Calculated properties

## MgZr2Cu2 [P4/mbm, no. 127]
r2SCAN results
bulk modulus K: 106 GPa

## NiRhO4 [I41md]
r2SCAN+U results
density ρ: 6.36 g cm⁻³

## AgNi3Cu3Al [R3m]
mBEEF results
mean density of states in a window of roughly ±0.2 eV centred on EF: 0.527 states/eV per atom

## CsCeSn2Cl8 [P-1, no. 2]
r2SCAN+U results
Sn–Cl nearest-neighbor distance: 2.49 Å
Ce–Cl nearest-neighbor distance: 2.73 Å
Cs–Cl nearest-neighbor distance: 3.40 Å

## MgTiTeO6 [P-31c, no. 163], electrons
HSE06 + SOC results
S at carrier concentration 1e+18 cm⁻³ and T = 600 K: -635 μV K⁻¹
S at carrier concentration 1e+19 cm⁻³ and T = 600 K: -438 μV K⁻¹
S at carrier concentration 1e+20 cm⁻³ and T = 600 K: -248 μV K⁻¹
S at carrier concentration 1e+21 cm⁻³ and T = 600 K: -106 μV K⁻¹

## manganese metatitanate [R3c, no. 161]
r2SCAN+U results
density ρ: 4.65 g cm⁻³
energy above the convex hull of competing phases: 37 meV per atom
experiment: density = 4.68 g/cm³ (LiNbO3 structure (MnTiO3-II))

## InSnBi2 [P4/mmm, no. 123]
r2SCAN+rVV10 results
average Bader volume of In: 25.0 Å3
average Bader volume of Sn: 27.2 Å3
average Bader volume of Bi: 31.1 Å3

## K3Ba2AmO6 [C2/m, no. 12]
r2SCAN results
average Bader charge of K: 0.82 e
average Bader charge of Ba: 1.51 e
average Bader charge of Am: 2.35 e
average Bader charge of O: -1.30 e

## BaLa2Se3 [P-3m1, no. 164], Se-site Te (next to 3 Ba and 3 La), substituted fraction x = 1/12
AM05 results
remark: doubtful: it includes the strain energy of another functional's geometry
substitutional energy: 0.92 eV

## Li4NI [R-3m, no. 166]
LAK results
atomic volume: 16.0 Å3/atom

## B3 BeTe(110)/monoclinic TiS3(001)
r2SCAN+rVV10 results
W_sep: 0.222 J/m²
closest atomic contact across the interface: 3.60 Å
dipole-induced potential shift at the interface: -0.0749 eV

## indium antimonate [Pbcn, no. 60], ISPIN = 1
r2SCAN results
atomic volume: 12.1 Å3/atom

## NbCo2Al3 [P4/mmm, no. 123]
r2SCAN results
remark: metallic, and in good metals electrons carry most of the heat
bulk-to-shear modulus ratio: 1.50
longitudinal elastic wave velocity (vl): 7.15 km/s
speed of sound (transverse waves): 4.25 km/s
average elastic wave velocity vm: 4.70 km/s
θD: 594 K
κL,min: 1.6 W/(m K)

## Nb2WMo [Fm-3m]
PET-MAD-S 1.6 (machine-learned potential) results
wavenumber of the lowest-lying optical phonon at the Brillouin zone centre (negative if imaginary): 140.0 1/cm

## Ba4RhIr2O10 [Cmc21, no. 36]
r2SCAN results
electron density-of-states effective mass: 3.9 m₀
effective conduction band density of states (300 K): 1.9e+20 per cm³
energy distance to the next-lowest conduction band with the same spin orientation: 0.00 eV
energy distance to the bottom of the conduction band of opposite spin: 0.37 eV
effective hole mass: 5.8 m₀
valence-band density-of-states effective mass: 5.8 m₀

## TlGaTe2 [I4/mcm]
PBEsol results
calculated energy gap: 0.12 eV
experiment: band gap = 0.84 eV (thermal gap from electrical transport)

## NdTe2Se [Cmcm, no. 63]
r2SCAN+rVV10 results
bare Drude plasma energy: 6.43 eV
lowest bare plasma energy over all polarisations: 0.37 eV
lowest plasmon frequency: 2.93 eV
extent of the optically clear region above the plasmon energy: 0.00 eV
Q_LSP (−ε′/ε″) at 633 nm: 1.7
percentage of solar radiation absorbed by an opaque slab: 40 %

## cuprite Cu2O(110) with an orthorhombic LaYO3(100) overlayer
r2SCAN+rVV10 with HSE06 band edges results
valence band step from the substrate to the film: -2.21 eV
conduction band step from the substrate to the film: 2.20 eV

## Sc6GeS5 [C2/m]
r2SCAN results
imaginary dielectric function ε2 (interband only) at 0.5 eV: 15
imaginary dielectric function ε2 (interband only) at 0.75 eV: 4.7
imaginary dielectric function ε2 (interband only) at 1 eV: 2.4
imaginary dielectric function ε2 (interband only) at 1.25 eV: 1.7
imaginary dielectric function ε2 (interband only) at 1.5 eV: 1.6
imaginary dielectric function ε2 (interband only) at 2 eV: 3.9

## Fm-3m SrO(100) on Ia-3 Mg3P2(100)
r2SCAN+rVV10 with HSE06 band edges results
valence band step from the substrate to the film: -1.41 eV
conduction band step from the substrate to the film: 1.13 eV

## Sc6RhAl5 [Cmmm]
r2SCAN results
atomic volume: 18.8 Å3/atom

## Sc2CuSe [P21/m, no. 11]
r2SCAN results
a: 3.724 Å
b-axis length: 3.860 Å
unit-cell parameter c: 10.79 Å

## CrNiP [Pnma, no. 62], (110)-oriented surface
r2SCAN results
surface energy σ: 1.75 J/m²

## MgZr2Cu [P4mm, no. 99]
HSE12s results
mean density of states in a window of roughly ±0.2 eV centred on EF: 0.370 states/eV per atom
Fermi-surface average of vF: 4.996 10⁵ m/s

## delafossite CuCoO2, temperature: 300
Boltzmann equation in r2SCAN results
Tr(κL)/3 (r2SCAN, T = 300 K): 108.6 W/(m K)
κ_lat along the lowest-conductivity axis (T = 300 K, BTE, r²SCAN): 107.31 W/(m K)
ratio of largest to smallest principal lattice thermal conductivity at 300 K from the phonon Boltzmann equation at the r²SCAN level: 1.04
mean fractional phonon linewidth at T = 300 K from r²SCAN Boltzmann transport calculations: 1.33 %
relative coherence contribution to the lattice thermal conductivity at 300 K (BTE, r2SCAN): 0.09 %

## SrAgZn2Sn [Imm2]
r2SCAN results
ρ × λ (worst axis): 17.1 ×10⁻¹⁶ Ω m²

## C40 CrSi2 [P6222], +2% uniaxial strain along [11-20], other dimensions held
r2SCAN results
E_strain: 6.206 meV per atom
uniaxial stress σ (positive in tension): 8.352 GPa

## BaIn2Te4 [Cccm, no. 66]
r2SCAN+rVV10 results
root-mean-square displacement of barium atoms along a at 298 K: 0.155 Å
rms displacement of Ba along the b axis at 298 K: 0.122 Å
root-mean-square displacement of barium along the c axis at 298 K: 0.123 Å
root-mean-square displacement of indium atoms along a at 298 K: 0.107 Å
rms displacement of In along the b axis at 298 K: 0.140 Å
root-mean-square displacement of indium along the c axis at 298 K: 0.145 Å

## Ti4NbFe [C2/m, no. 12]
r2SCAN results
average Bader charge of Ti: 0.71 e
average Bader charge of Nb: -0.85 e
average Bader charge of Fe: -1.98 e

## CaGa2P2 [P63/mmc, no. 194], P-site S
r2SCAN with HSE06 band edges results
0–0 transition energy for hole capture starting from charge state 0: 0.57 eV
reorganisation energy λ for hole capture by a centre of charge 0: 0.12 eV
emission peak energy for radiative hole capture in charge state 0: 0.46 eV
photoluminescence linewidth at 300 K for recombination of a valence-band hole with the defect in charge state 0: 0.18 eV

## ZrNbO4F [P2221, no. 17]
r2SCAN results
highest polar longitudinal optical phonon frequency: 930 1/cm

## Na3In3SnO8 [R-3m, no. 166]
r2SCAN results
average electron effective mass: 0.33 m₀